Crystal  Space group  Case  Theory  Remark  Result  measured
CrB-type titanium monoboride  -  -  DFT (r2SCAN)  -  formation enthalpy -0.89 eV/atom  TiB (Pnma): formation enthalpy -160.25 kJ/mol (298 K)
AcSBr  No. 129  uniaxial [001] strain of +2.4%  DFT (r2SCAN)  -  frequency of the lowest Γ-point optical mode (negative values denote imaginary frequencies) 54.44 1/cm; relative permittivity εr (electronic contribution, averaged over directions) 4.377; directionally averaged long-wavelength refractive index 2.092; ne − no -0.076  -
Zr2MoPt  No. 123  -  DFT (r2SCAN)  -  absorption cross section per unit volume of a small sphere in water from 400 to 700 nm 11 μm²/μm³; absorption cross section per unit volume of a small sphere in water from 700 to 1350 nm 4.2 μm²/μm³  -
Sc2Zr  No. 155  -  DFT (r2SCAN)  -  interband part of Im ε(ω) at a photon energy of 0.5 eV 53; interband part of Im ε(ω) at a photon energy of 0.75 eV 42; interband part of Im ε(ω) at a photon energy of 1 eV 25; interband part of Im ε(ω) at a photon energy of 1.25 eV 24; interband part of Im ε(ω) at a photon energy of 1.5 eV 23; interband part of Im ε(ω) at a photon energy of 2 eV 24  -
BaSc2Si3O10  No. 11  P atom occupying a Si lattice site (P_Si), Wyckoff 4f, x = 0.3, y = 0.55, z = 0.71, most favourable chemical potentials for this defect  r²SCAN with HSE06 band edges  further charges may be stable  defect formation energy with EF halfway between the VBM and CBM 0.05 eV  -
SrPb5S6  C2/m  -  r²SCAN+rVV10  -  average Bader volume of Sr 18.6 Å^3; average Bader volume of Pb 24.5 Å^3; average Bader volume of S 29.3 Å^3  -
Rb2CoS2  No. 72  -  r²SCAN+rVV10  -  energy above hull (E_hull) 0.0 meV atom⁻¹; cohesion energy 3.60 eV/atom; ρ_calc 3.54 g/cc  -
TlGeS2  Pnma  Ge vacancy, site 4c at 0.41 0.25 0.04, in the growth that favours it most  r²SCAN+rVV10 with HSE06 band edges  further charges may be stable  E_form at the VBM (q = +2) 0.74 eV; E_form at the VBM (q = +1) 1.83 eV; E_form at the VBM (q = 0) 2.14 eV; E_form at the VBM (q = -2) 2.79 eV  -
K2Hg2Br5  C2/m  -  r²SCAN+rVV10  -  luminous transmittance of a 10 nm thick film 96 %; hyperbolic bandwidth 1.03 eV; average interband ε₂ between 800 and 2500 nm 4.5  -
LaCuTeS  P21/c  -  r²SCAN+rVV10  -  ρ_calc 6.44 g/cc; energy relative to the most stable decomposition products -27 meV atom⁻¹; cohesion energy 5.00 eV/atom  -
SnSi2Ge3  No. 156  -  DFT (PBEsol)  -  frequency of the lowest Γ-point optical mode (negative values denote imaginary frequencies) 33.65 1/cm  -
monoclinic Y2SiO5 (11-1) with a rhombohedral AlF3 (0001) overlayer  -  -  r²SCAN+rVV10 with HSE06 band edges  -  valence band offset ΔEv (positive if lower in Y2SiO5) -4.49 eV; conduction band offset ΔEc (positive if lower in Y2SiO5) -0.30 eV  -
K2PdH4  No. 139  hole transport  HSE06+SOC  The holes are so heavy that they may hop rather than move in bands, which the calculation assumes  Seebeck coefficient α for a doping density of 1e+18/cm³ at 900 K 849 μV/K; Seebeck coefficient α for a doping density of 1e+19/cm³ at 900 K 651 μV/K; Seebeck coefficient α for a doping density of 1e+20/cm³ at 900 K 452 μV/K; Seebeck coefficient α for a doping density of 1e+21/cm³ at 900 K 252 μV/K  -
Li2CaNpBr8  No. 2  -  hybrid DFT (HSE06)  -  computed lowest direct bandgap 2.90 eV  -
Tm6FeSb2  No. 189  -  r²SCAN+rVV10  -  interband part of Im ε(ω) at a photon energy of 0.5 eV 38; interband part of Im ε(ω) at a photon energy of 0.75 eV 36; interband part of Im ε(ω) at a photon energy of 1 eV 31; interband part of Im ε(ω) at a photon energy of 1.25 eV 25; interband part of Im ε(ω) at a photon energy of 1.5 eV 20; interband part of Im ε(ω) at a photon energy of 2 eV 12  -
Y3CuGeSe7  No. 173  Ge antisite on the Y site (Ge_Y)  r²SCAN with HSE06 band edges  further charges may be stable  number of unpaired electrons (q = 0) 1; number of unpaired electrons (q = -1) 0.00  -
tetragonal strontium tin oxide  -  -  DFT (r2SCAN)  -  mean atomic volume 13.3 Å³/atom  SrSnO3 (Pnma): volume 13.13 Å³/atom (diffraction)
ZrAg5  No. 12  -  DFT (r2SCAN)  -  R at λ = 450 nm 55 %; R at λ = 550 nm 60 %; R at λ = 633 nm 63 %; R at λ = 650 nm 63 %  -
Na5InGe2  No. 11  -  DFT (r2SCAN)  -  4p orbital population per Ge atom (occupied states) 3.6; occupied Ge 4p band center relative to the valence band maximum -1.21 eV  -
Sr4PtO6  No. 167  evaluated at temperature T = 600 K  DFT (r2SCAN)  -  100 × F_cubic/F_harmonic at classical thermal displacements 23; percentage contribution of four-phonon processes to the scattering of heat-carrying phonons 10; percentage contribution of tunneling to thermal conductivity 23  -
HfIrPtZn  No. 119  recoil-free γ-ray resonance absorption by iridium-193  DFT (r2SCAN)  -  Ir Mössbauer shift δ (w.r.t. Ir metal) 0.18 mm/s  -
HgZnTe2  I-42d  -  derived from AMSET without the carriers' screening of phonons (r²SCAN's bands fitted to HSE06's, with spin-orbit coupling), and from the phonons' Boltzmann equation (r²SCAN)  -  p-type zT_max at 600 K with κ_lat extrapolated from 300 K 0.87  -
AgInS2 (silver indium disulfide)  No. 156  -  r²SCAN+rVV10  -  average Bader volume of Ag 21.9 Å^3; average Bader volume of In 20.0 Å^3; average Bader volume of S 27.9 Å^3  -
Y2NiGe6  No. 38  -  DFT (r2SCAN)  -  R at λ = 450 nm 56 %; R at λ = 550 nm 58 %; R at λ = 633 nm 59 %; R at λ = 650 nm 59 %  -